Calculated properties

According to optB88-vdW, Ti2SbAsTe5 [P3m1] has a volume of 29 Å³/atom.
At the DFT (PBEsol) level, fluorite-type SrF₂ shows a volume of 16 Å³/atom. In the lab, it shows a volume of 15.54 Å³/atom (diffraction).
According to DFT (PBE), cubic ordered Mg₂Sn₀.₇₅Si₀.₂₅ [Pm-3m] has a volume of 25 Å³/atom.
At the DFT (PBEsol) level, rhombohedral NbKO₃ (6 GPa) shows a volume of 12 Å³/atom. Measurements on NbKO3 (P4mm) at ambient pressure find a volume of 12.98 Å³/atom (diffraction).
At the DFT (PBEsol) level, cubic Na₄Cl₃F [Pm-3m] shows a volume of 20 Å³/atom.
According to DFT (PBEsol), zinc-blende ZnSe [F-43m] has a volume of 22 Å³/atom. In experiments on it, the volume is 22.76 Å³/atom (diffraction).
According to DFT (r2SCAN), orthorhombic Hf₂MoRe₃ intermetallic [Amm2] has a volume of 17 Å³/atom.
According to DFT (r2SCAN), monoclinic CdLiBS₃ [Cc] has a volume of 20 Å³/atom.
At the r2SCAN+D4 level, monoclinic Ga₂Se₅ (gallium selenide) [P2₁] shows a volume of 28 Å³/atom.
According to DFT (r2SCAN), tetragonal ScZrAs (scandium zirconium arsenide) [I4/mmm] has a volume of 20 Å³/atom.
At the DFT (r2SCAN) level, hexagonal TaNb₂N₃ (tantalum niobium nitride) [P-6m2] shows a volume of 11 Å³/atom.
According to r2SCAN+U, monoclinic NiCoF₆ (nickel cobalt fluoride) [P2₁/c] has a volume of 11 Å³/atom.
At the DFT (PBEsol) level, ThOTe [P4/nmm] shows a volume of 21 Å³/atom. Experimentally, it has a volume of 21.47 Å³/atom (diffraction).
According to PET-OMat-S (machine-learned potential), δ-Pd2Al3 [P-3m1] has a volume of 16 Å³/atom.
According to DFT (r2SCAN), rhombohedral La₃Ni₇B₂ (lanthanum nickel boride) [R-3m] has a volume of 14 Å³/atom.
At the r2SCAN+U level, Cs3NiO2(O2)2 [C2/c] shows a volume of 24 Å³/atom.
At the DFT (r2SCAN) level, Sc3NiC4 [Immm] shows a volume of 11 Å³/atom.
According to DFT (PBEsol), TaP [P-6m2] has a volume of 15 Å³/atom.
According to optB88-vdW, kotulskite (PdTe) [P6₃/mmc] (uniaxial strain ε = -2.4% along [0001]) has a volume of 23 Å³/atom. Experiment gives unstrained PdTe (P63/mmc) a volume of 21.17 Å³/atom (diffraction).
At the r2SCAN+rVV10 level, PbF2 [Fm-3m] shows a volume of 17 Å³/atom. Experiment gives PbF2 (Fm-3m) a volume of 17.38 Å³/atom (diffraction).
At the r2SCAN+rVV10 level, tetragonal Li₂PbCl₄ (lithium lead chloride) [I4/mmm] shows a volume of 24 Å³/atom.
According to DFT (PBEsol), LiCu3 [Pm-3m] has a volume of 11 Å³/atom.
At the DFT (r2SCAN) level, rhombohedral Pd₃HgTlSe₂ (palladium mercury thallium selenide) [R-3m] shows a volume of 21 Å³/atom.
At the PET-OMAD-S (machine-learned potential) level, cubic Li₂AuIn intermetallic [F-43m] shows a volume of 17 Å³/atom. In the lab, it shows a volume of 16.90 Å³/atom (diffraction).